We ran r2SCAN+rVV10 on Cs<sub>2</sub>PtI<sub>2</sub>Cl<sub>4</sub> (I4/mmm) and found that its Cs-site V<sub>zz</sub> is 3.87 ×10²¹ V/m², its cesium electric field gradient (EFG) asymmetry parameter is 0.00, its modulus of the cesium nuclear quadrupole coupling e²Qq/h is 0.321 MHz, its frequency of the uppermost Cs NQR line is 0.069 MHz, its I-site V<sub>zz</sub> is 116 ×10²¹ V/m² and its iodine electric field gradient (EFG) asymmetry parameter is 0.00.
We ran DFT (r2SCAN) on K<sub>2</sub>Si<sub>2</sub>O<sub>5</sub> (Cc) and found that its electron effective mass along a direction 18° from [100] is 0.50 m_e and its conduction-band effective mass normal to that direction is 0.53 m_e.
When InGaVF6 (P312) is calculated with r2SCAN+U and HSE06, the low-frequency dielectric constant is 11.
When the (10-11) surface of Co2Al3 (R-3m) (4.7 Å film) is calculated with HSE12 (remark: doubtful: it includes the strain energy of another functional's geometry), the surface energy γ is 1.3 J/m2.
Measurements on FeP3O9 (amorphous) find a density of 2.8 g/cm³ (melt-quenched glass). When FeP3O9 (P212121) is calculated with r2SCAN+U, the convex hull distance ΔE<sub>hull</sub> is 8 meV atom⁻¹ and the calculated density is 3.19 g/cm3.
We ran hybrid DFT (HSE06) on Pb<sub>2</sub>Hg<sub>3</sub>SnS<sub>6</sub> (P3m1) and found that its E<sub>f</sub> is -0.2 eV atom⁻¹.
We ran hybrid DFT (HSE06) on a sheet of MgCl2 (+0.5% biaxial strain in its plane) and found that its electron effective mass m* is 0.40 m_e.
We ran DFT (r2SCAN) on YNi<sub>4</sub>Ga (Cmmm) (in the YNi<sub>4</sub>Si lattice) and found that its density of states within about 0.2 eV of the Fermi energy is 0.501 states/eV per atom.
We ran DFT (r2SCAN) on Co<sub>5</sub>Ge<sub>3</sub> (P-62m) and found that its E<sub>f</sub> is 0.0 eV atom⁻¹.
We ran r2SCAN+U on BaSrNi4V4O16 (I-4c2) and found that its modulus of the strontium nuclear quadrupole coupling e²Qq/h is 13.2 MHz, its frequency of the uppermost Sr NQR line is 2.20 MHz, its V-site V<sub>zz</sub> is 1.08 ×10²¹ V/m², its vanadium electric field gradient (EFG) asymmetry parameter is 0.99, its modulus of the vanadium nuclear quadrupole coupling e²Qq/h is 1.36 MHz and its frequency of the uppermost V NQR line is 0.261 MHz.
We ran DFT (r2SCAN) on VMo7 (R-3m) and found that its V 3d PDOS at E<sub>F</sub> (states/eV/V atom) is 0.63 and its Mo 4d PDOS at E<sub>F</sub> (states/eV/Mo atom) is 0.38.
We ran r2SCAN+rVV10 on the point defect V_{O}^{0} (next to 1 Al, 1 Mn and 1 W) in orthorhombic Al2MnWO8 (Cmmm) (48 atoms per supercell, pure elements as reference) and found that its E<sub>form</sub> is 3.5 eV.
We ran DFT (PBEsol) on MoRh (P4/mmm) (-1.6% biaxial strain in the (001) plane) and found that its V/N is 14 Å3/atom.
In the lab, Fe2CoSi (F-43m) shows a saturation moment per atom of 1.3 μB (polycrystal, 1.8 K, SQUID magnetometry). We ran r2SCAN with spin–orbit coupling on Fe<sub>2</sub>CoSi (Pmmm) and found that its spin-only saturation magnetization μ₀M_s is 1.52 T.
When Cs<sub>3</sub>Sb<sub>2</sub>Br<sub>9</sub> (P-3m1) is calculated with r2SCAN+rVV10, the rms thermal displacement of Cs atoms parallel to c at 298 K is 0.206 Å, the root-mean-square displacement of cesium perpendicular to the c axis at 298 K is 0.200 Å, the rms thermal displacement of Sb atoms parallel to c at 298 K is 0.127 Å, the root-mean-square displacement of antimony perpendicular to the c axis at 298 K is 0.137 Å, the rms thermal displacement of Br atoms parallel to c at 298 K is 0.197 Å and the root-mean-square displacement of bromine perpendicular to the c axis at 298 K is 0.198 Å.
When HfNF (P2<sub>1</sub>/c) is calculated with DFT (r2SCAN), the single-crystal elastic constant C11 is 266 GPa, the single-crystal elastic constant C12 is 82.6 GPa, the single-crystal elastic constant C13 is 110 GPa, the single-crystal elastic constant C22 is 338 GPa, the single-crystal elastic constant C23 is 62.0 GPa and the single-crystal elastic constant C33 is 362 GPa.